BiCrGaO6 in P42nm, no. 102 by r2SCAN -> rms displacement along one axis at 0 K (Bi) 0.027 Å, rms displacement along one axis at 0 K (Ga) 0.037 Å, rms displacement along one axis at 0 K (Cr) 0.036 Å, rms displacement along one axis at 0 K (O) 0.054 Å
orthorhombic nickel germanide in Pnma, no. 62 by r2SCAN -> lattice constant a 5.326 Å, lattice constant b 3.433 Å, lattice constant c 5.807 Å, density 8.213 g/cm³, mean distance to the nearest neighbour 2.324 Å, shortest distance from Ni to its first shell of neighbours 2.324 Å [lab value: a = 5.4, b = 3.45, c = 5.85 Å (powder, X-ray diffraction, on the paper's own axes)]
FeHgNpO6 in P42nm, no. 102 by HSE06 -> calculated band gap 2.04 eV
Ba4Ge5Si2 in P2/m, no. 10 by r2SCAN -> reflectance (450 nm) 43 %, reflectance (550 nm) 45 %, reflectance (633 nm) 43 %, reflectance (650 nm) 43 %
Cu3ScSe3 in R-3, no. 148 by r2SCAN shifted to the HSE06 gap -> calculated onset above band gap 0.25 eV, onset of direct absorption at 10 per μm 2.21 eV, direct absorption at 589 nm 8.0 per μm, efficiency of an ideal solar cell 0.5 μm thick by direct absorption 20.8 %
As2Ga5PS3 in Pmm2, no. 25 by r2SCAN shifted to the HSE06 gap -> refractive index at long wavelengths 2.73, electronic permittivity 7.46, refractive index at 589 nm 3.01, birefringence at long wavelengths 0.014, birefringence at 589 nm 0.072, onset of direct absorption at 1 per μm 2.36 eV
Cl4CsTl3 in Cmmm, no. 65 by r2SCAN shifted to the HSE06 gap + SOC -> refractive index at long wavelengths 1.96, electronic permittivity 3.84, refractive index at 589 nm 2.04, birefringence at long wavelengths 0.005, birefringence at 589 nm 0.006, Abbe number 16
K2NiF4-type dicalcium silicate, shear strain of +4.5% between the [001] and [100] directions by vdW-DF3-opt1 -> lowest optical phonon at the zone centre (negative if imaginary) 196.1 cm⁻¹
Cs2PdCl4 (cesium tetrachloropalladate(II)) in P4/mmm, no. 123 by HSE06 -> calculated least direct gap 3.36 eV, calculated band gap with spin-orbit coupling 3.26 eV
In7Pt4Rh2Sn in Pm, no. 6 by PET-OMat-S (machine-learned potential) -> formation energy -0.38 eV per atom
HfPdGe in P21/m, (001) surface, ending in HfPdGe over Pd by r2SCAN -> outer atoms move out from slab middle (Pd) -0.03 Å, outer atoms move out from slab middle (Ge) 0.21 Å, outer atoms move out from slab middle (Hf) -0.20 Å
Au3Mn2Pt3 in Pmmm, no. 47 by HSE06 (remark: without LO-TO splitting) -> highest zone-center phonon frequency 190 cm⁻¹
C2CuK in P42/mmc, no. 131 by r2SCAN -> mean Bader charge (K) 0.85 e, mean Bader charge (Cu) 0.41 e, mean Bader charge (C) -0.63 e
Sc5Pt6In in Immm by r2SCAN -> electrons per atom (filled shells, In 5p) 2.4, band centre from the Fermi level (filled shells, In 5p) -3.68 eV
Ga4Nb3O16Ta in C2, no. 5, uniaxial strain ∥ [001]: -3.6% by DD-r2SCANH -> calculated band gap 5.40 eV
PbSe3Ti in Pnma, no. 62 by r2SCAN+rVV10 -> volume 24.6 Å³ per atom
Co5Cr2Mo in Cmmm, no. 65 by SevenNet-0 (machine-learned potential) -> volume 11.5 Å³ per atom
O9S3Sr in P21, no. 4 by r2SCAN shifted to the HSE06 gap -> refractive index at 589 nm (along b) 1.61, refractive index at 589 nm (at 17° from c) 1.64, refractive index at 589 nm (at 19° from a) 1.67
CuBi2MnO6 in C2/m by PBEsol (remark: not the ground state) -> net magnetic moment 0.39 μB per atom
HfZr2 in Pnma by r2SCAN -> states at the Fermi level 0.71 per eV per atom
MnNbPdSe4 in Cm, no. 8 by r2SCAN -> states at the Fermi level per eV per atom of its element (Mn 3d) 0.23, states at the Fermi level per eV per atom of its element (Pd 4d) 0.64, states at the Fermi level per eV per atom of its element (Nb 4d) 0.85, states at the Fermi level per eV per atom of its element (Se 4p) 0.35
AgCa2Zn5 in Cmcm, no. 63 by r2SCAN -> states at the Fermi level 0.43 per eV per atom
C17H15N3O4S in P-1, no. 2, chlorine substitutional on oxygen (Cl_O), Wyckoff position 2i (0.48, 0.56, 0.74) by HSE06 -> transition level above valence band (+1/0) 0.37 eV, transition level below conduction band (+1/0) 2.56 eV, transition level above valence band (0/-1) 2.84 eV, transition level below conduction band (0/-1) 0.10 eV
β-silicon triboride (010), half a plane of Si termination above Si by r2SCAN -> surface energy 2.07 J/m²